First-principles data

We ran r2SCAN on Hf2MoRu5B2 (space group P4/mbm) and found that its perceptual lightness L* is 81, its CIE 1976 a* coordinate is 0.00, its CIELAB b* is 1 and its C*<sub>ab</sub> is 1.
When free carriers (electrons) in Ag<sub>3</sub>WO<sub>3</sub>F<sub>3</sub> (space group R3, rhombohedral) is calculated with HSE06 + SOC, the S (300 K, doping 1e+18 cm⁻³) is -447 uV/K, the S (300 K, doping 1e+19 cm⁻³) is -254 uV/K, the S (300 K, doping 1e+20 cm⁻³) is -93 uV/K and the S (300 K, doping 1e+21 cm⁻³) is -25 uV/K.
We ran r2SCAN on the (110) surface plane of chalcopyrite Ga<sub>0.5</sub>Al<sub>0.5</sub>As (terminated by GaAlAs<sub>2</sub> over GaAlAs<sub>2</sub>) and found that its E<sub>surf</sub> is 0.78 J/m².
We ran r2SCAN+rVV10 on MnPo (space group F-43m) and found that its bulk modulus is 37 GPa.
When zinc-blende ZnS (space group F-43m, cubic) is calculated with r2SCAN+rVV10, the calculated bandgap is 2.69 eV. As measured, it has a band gap of 3.7 eV (295 K, optical transmission).
We ran r2SCAN+rVV10 on C<sub>6</sub>H<sub>3</sub>Br<sub>3</sub>N<sub>2</sub> (space group Pca2<sub>1</sub>, orthorhombic) and found that its electron effective mass along [010] is 1.2 m_e, its conduction-band effective mass along c is 2.5 m_e and its effective mass of electrons along the crystallographic a axis is 14 m_e.
We ran r2SCAN on ordered Zr<sub>0.5</sub>Ti<sub>0.5</sub>Si<sub>2</sub> (space group Amm2, orthorhombic) and found that its imaginary part of the interband dielectric function at 0.5 eV is 65, its imaginary part of the interband dielectric function at 0.75 eV is 37, its imaginary part of the interband dielectric function at 1 eV is 29, its imaginary part of the interband dielectric function at 1.25 eV is 24, its imaginary part of the interband dielectric function at 1.5 eV is 23 and its imaginary part of the interband dielectric function at 2 eV is 23.
When CdHgSeTe (space group R3m, rhombohedral) is calculated with PET-OMat-S+D3(BJ) (machine-learned potential), the lowest ω<sub>opt</sub>(Γ) (< 0 if imaginary) is 14.06 cm⁻¹.